{"compound": "alpha-Y", "method": "vdW-DF3-opt2", "elastic modulus C11 [GPa]": 68.3, "elastic modulus C13 [GPa]": 24.6, "lab value": "C11 = 77.9 GPa (295 K, measured values compiled by Hearmon), C13 = 21 GPa"}
{"compound": "Zr5MnSb2", "space_group": "I4/mcm, No. 140", "method": "r2SCAN meta-GGA", "volume per atom [Å³ per atom]": 21.5}
{"compound": "Se2S", "space_group": "P1", "method": "r2SCAN+rVV10", "dE_g/dP [meV/GPa]": -184, "calculated volumetric deformation potential of the energy gap [eV]": 2.01, "calculated change in the smallest direct energy gap per unit volumetric strain [eV]": 1.91, "modulus of hydrostatic compression [GPa]": 10.9}
{"compound": "Co5Si", "space_group": "P4/mmm, No. 123", "method": "r2SCAN meta-GGA", "3d-projected local density of states at the Fermi level per eV per cobalt atom": 0.60, "3p-projected local density of states at the Fermi level per eV per silicon atom": 0.14}
{"compound": "RbIr2F11", "space_group": "Ibam, No. 72", "method": "r2SCAN meta-GGA", "electron occupation of the 4p subshell per rubidium atom": 6.0, "occupied Rb 4p band centre relative to the VBM [eV]": -8.44, "electron occupation of the 5d subshell per iridium atom": 6.0, "occupied Ir 5d band centre relative to the VBM [eV]": -4.70, "electron occupation of the 2p subshell per fluorine atom": 5.5, "occupied F 2p band centre relative to the VBM [eV]": -4.24}
{"compound": "Ge", "space_group": "C2/m, No. 12", "method": "Tersoff (force field)", "volume per atom [Å³ per atom]": 24.0, "lab value": "Ge (Fd-3m): volume = 22.63 Å³/atom (298 K, diffraction)"}
{"compound": "Tl8NpS6", "space_group": "R-3, No. 148", "method": "r2SCAN+rVV10", "exfoliation energy normalised by in-plane area [meV/Å^2]": 23.8, "energy cost per atom of exfoliating a layer [meV per atom]": 76, "ionization potential of the 2D sheet [eV]": 4.21, "electron affinity of the monolayer [eV]": 2.98}
{"compound": "o-Zr3N4", "method": "r2SCAN meta-GGA", "volume per atom [Å³ per atom]": 12.2, "lab value": "Zr3N4 (I-43d): volume = 10.94 Å³/atom (diffraction)"}
{"compound": "Tl2Ag2PuSe4", "space_group": "C2/m, No. 12", "method": "r2SCAN+rVV10", "energy above the hull (EAH) [meV per atom]": 0.0, "cohesive energy (E_coh) [eV/atom]": 3.61, "volumetric mass density [g/cc]": 8.38, "formation energy E_f calculated with spin–orbit coupling (SOC) [eV/atom]": -0.741}
{"compound": "MgTiCu4", "space_group": "F-43m, No. 216", "system": "Hf atom occupying a Ti lattice site (Hf_{Ti}), substituted fraction x = 1/4", "method": "r2SCAN meta-GGA", "energy of substitution [eV]": -0.47}
{"compound": "GaS", "space_group": "R-3m", "method": "r2SCAN+D4", "frequency of the lowest Γ-point optical mode [cm-1]": 76, "ω_max(Γ) with LO–TO splitting [cm-1]": 366, "largest eigenvalue of the static dielectric tensor": 9.46}
{"compound": "K2H7P3O9(010) surface", "space_group": "P-1, No. 2", "system": "H-terminated, with KH beneath, from the bulk band edges", "method": "r2SCAN meta-GGA", "conduction band minimum below the vacuum level [eV]": -0.62}
{"compound": "Li3VO4", "space_group": "I-42m", "method": "RPA@r2SCAN", "ΔEf [eV/atom]": -2.46}
{"compound": "Mg3Pd6Cu", "space_group": "P2_1/m, No. 11", "method": "r2SCAN meta-GGA", "volume per atom [Å³ per atom]": 15.0}
{"compound": "AuGaSe2", "space_group": "R-3m", "method": "DFT (PBEsol)", "wavenumber of the lowest-lying optical phonon at the Brillouin zone centre (negative if imaginary) [cm-1]": 50.35}
{"compound": "CaGaAs", "space_group": "Pnma, No. 62", "method": "r2SCAN meta-GGA", "total solar absorptance of an opaque surface [%]": 59, "visible transmittance T_vis at a film thickness of 10 nm [%]": 25, "hyperbolic spectral bandwidth Δ(ħω) [eV]": 0.00, "average imaginary part of the interband relative permittivity (800–2500 nm)": 7.6}
{"compound": "In(TeO3)Cl", "space_group": "P2_1/c, No. 14", "system": "electron carriers", "method": "HSE06 + SOC", "S (900 K, doping 1e+18 cm⁻³) [μV K⁻¹]": -718, "S (900 K, doping 1e+19 cm⁻³) [μV K⁻¹]": -520, "S (900 K, doping 1e+20 cm⁻³) [μV K⁻¹]": -326, "S (900 K, doping 1e+21 cm⁻³) [μV K⁻¹]": -151}
{"compound": "Mo2NiPd8", "space_group": "C2/m, No. 12", "method": "r2SCAN meta-GGA", "maximum local spin magnetic moment μ_spin within a sphere [μ_B]": 1.07}
{"compound": "Lu3(SeO3)4F", "space_group": "P6_3, No. 173", "system": "calculated at 600 K", "method": "r2SCAN meta-GGA", "κL along a in a single 100 nm grain [W/mK]": 0.66, "intragranular κ_lat along the b axis (grain size 100 nm) [W/mK]": 0.66, "phonon thermal conductivity in the c direction inside one 100 nm grain [W/mK]": 1.0}
{"compound": "Cu(110) (Fm-3m) with a Ta3B2(100) (P4/mbm) overlayer, fit 2", "method": "r2SCAN+rVV10", "work of separation per unit area [J/m2]": 4.53, "shortest interfacial contact distance [Å]": 2.06, "work function difference (Ta3B2 minus Cu) [eV]": -0.945}
{"compound": "ZnV3O7", "space_group": "Pnma", "method": "r2SCAN+U", "volumetric mass density [g/cc]": 4.09, "decomposition energy ΔEd (compound minus competing phases) [meV per atom]": 40}
{"compound": "Cu2Au7Ga2", "space_group": "C2/m, No. 12", "method": "r2SCAN meta-GGA", "reflectance at 450 nm [%]": 57, "reflectance at 550 nm [%]": 67, "reflectance at 633 nm [%]": 77, "reflectance at 650 nm [%]": 78}
{"compound": "In4Se3S", "space_group": "P6_3mc, No. 186", "system": "neutral missing In atom (V_{In}), In-rich growth, 2b site at fractional coordinates 1/3, 2/3, 0.33", "method": "r2SCAN+rVV10", "unrelaxed defect formation energy [eV]": 4.27}
{"compound": "WCrIr6", "space_group": "P4/mmm", "method": "r2SCAN + SOC", "W orbital moment for magnetization along the c axis [μ_B]": -0.014, "Cr orbital moment for magnetization along the c axis [μ_B]": 0.067, "orbital moment μL of W for spins parallel to the a axis [μ_B]": -0.026, "orbital moment μL of Cr for spins parallel to the a axis [μ_B]": 0.062}
{"compound": "ZrWSn2Se6S2", "space_group": "C2/m, No. 12", "method": "r2SCAN meta-GGA", "volumetric mass density [g/cc]": 5.634, "average nearest-neighbor distance [Å]": 2.563, "a-axis lattice constant [Å]": 13.01, "b-axis lattice constant [Å]": 7.645, "length of lattice vector c [Å]": 7.378, "β angle of the conventional unit cell [degrees]": 122.5}
{"compound": "BaSr2Te3", "space_group": "P-3m1", "system": "electrons", "method": "HSE06 + SOC", "S (600 K, doping 1e+18 cm⁻³) [μV K⁻¹]": -571, "S (600 K, doping 1e+19 cm⁻³) [μV K⁻¹]": -374, "S (600 K, doping 1e+20 cm⁻³) [μV K⁻¹]": -186, "S (600 K, doping 1e+21 cm⁻³) [μV K⁻¹]": -53}
{"compound": "MgCdSe2", "space_group": "P3m1, No. 156", "system": "vanadium atom occupying a Mg lattice site, in the growth limit that most favours this defect", "method": "r2SCAN+rVV10 with HSE06 band edges", "defect formation energy at the valence band maximum (q = +3) [eV]": 0.46, "defect formation energy at the valence band maximum (q = +2) [eV]": -0.06, "defect formation energy at the valence band maximum (q = +1) [eV]": -0.25, "defect formation energy at the valence band maximum (q = 0) [eV]": 1.21, "defect formation energy at the valence band maximum (q = -1) [eV]": 4.49}
{"compound": "Sr2GaNbO6", "space_group": "Fm-3m, No. 225", "method": "r2SCAN + SOC", "VB split-off energy [eV]": 0.018, "valence-band spin splitting Δv [meV]": 0.00, "k-linear spin-splitting coefficient of the valence band [eV Å]": 0.00, "conduction-band split-off energy [eV]": 0.10, "magnitude of the conduction-band spin splitting [meV]": 0.00}
{"compound": "BaSi2O5(100) (Pnma) with a HfB2(10-11) (P6/mmm) overlayer", "method": "r2SCAN+rVV10", "shortest interfacial contact distance [Å]": 2.16, "interfacial dipole shift [eV]": 3.25}
{"compound": "HfZrTiNi2Pd2As4", "space_group": "Pm, No. 6", "method": "r2SCAN meta-GGA", "G-modulus [GPa]": 63.2, "elastic modulus [GPa]": 165, "Poisson coefficient": 0.31, "volumetric mass density [g/cc]": 8.70, "modulus of hydrostatic compression [GPa]": 141, "A^U": 0.20}
{"compound": "(AgxCu1−x)2CdGeS4 (x = 0.25)", "space_group": "Pmn2_1, No. 31", "system": "substitutionally disordered alloy", "method": "r2SCAN meta-GGA", "mixing enthalpy ΔH_mix [meV per atom]": 6.3, "alloy interaction parameter [eV per shared site]": 0.134, "volumetric mass density [g/cc]": 4.68, "departure of the cell volume from Vegard's law (positive if larger) [%]": -0.2}
{"compound": "HfTa5C5", "space_group": "C2/m, No. 12", "method": "r2SCAN meta-GGA", "bare Drude plasma energy [eV]": 3.93, "minimum unscreened plasma energy over polarizations [eV]": 3.48, "lowest plasmon energy ħω_pl [eV]": 23.43, "total solar absorptance of an opaque surface [%]": 46, "visible transmittance T_vis at a film thickness of 10 nm [%]": 24, "hyperbolic spectral bandwidth Δ(ħω) [eV]": 0.00}